r2SCAN run on CsCl-type AuY finished: volume = 23 Å³/atom; vs experimental value: volume 22.54 Å³/atom (diffraction)
PET-MAD-S 1.6 (machine-learned potential) run on body-centered tetragonal In finished: volume = 26 Å³/atom; vs experimental value: volume 25.49 Å³/atom (diffraction)
PBE+D3(BJ) run on K (Im-3m) finished: volume = 69 Å³/atom; vs experimental value: volume 75.62 Å³/atom (diffraction)
r2SCAN run on MnB4 (P21/c), no spin finished: volume = 7 Å³/atom; vs experimental value: MnB4 (C2/m): volume 7.33 Å³/atom (diffraction)
optB86b-vdW run on TlGe3TeI5 (P3m1) finished: volume = 35 Å³/atom
PBEsol run on rock salt HfN (Fm-3m) finished: volume = 11 Å³/atom; vs experimental value: volume 11.53 Å³/atom (diffraction)
r2SCAN run on tetragonal LiHgS (I4/mmm) finished: volume = 30 Å³/atom
r2SCAN run on orthorhombic La2TiS5 (Pba2) finished: volume = 22 Å³/atom
HSE06 run on rhombohedral NaGaO2 (R-3m) finished: volume = 10 Å³/atom; vs experimental value: NaGaO2 (Pna21): volume 13.12 Å³/atom (diffraction)
r2SCAN run on hexagonal CaIn2N2 (P6_3/mmc) finished: volume = 16 Å³/atom
PBEsol run on tetragonal PbTiO3 finished: volume = 13 Å³/atom; vs experimental value: volume 12.63 Å³/atom (diffraction)
r²SCANh run on cubic LiZnAl3P4 (P-43m) finished: volume = 19 Å³/atom
r²SCAN+rVV10 run on trigonal Hf2Zr2B2Cl3 (P-3m1) finished: volume = 18 Å³/atom
PET-MAD-S 1.6 (machine-learned potential) run on tetragonal B3N2As (I-4m2), under biaxial strain of +0.8% in the (001) plane finished: volume = 8 Å³/atom
PET-OMAD-S (machine-learned potential) run on cubic NbW3 (Fm-3m) finished: volume = 16 Å³/atom
r²SCAN+U run on KFe2O3 (P21/m) finished: volume = 12 Å³/atom